Computed values

- VCo2Al [#225]: r2SCAN meta-GGA density of states within about 0.4 eV of the Fermi level 0.364 states/eV per atom, spin polarisation near the Fermi level 88.76 %, highest zone-centre vibration of the computed cell 382.2 cm⁻¹, largest spin moment on one atom 1.115 μB; vs experimental value: ordered moment 0.92 μB (for Co)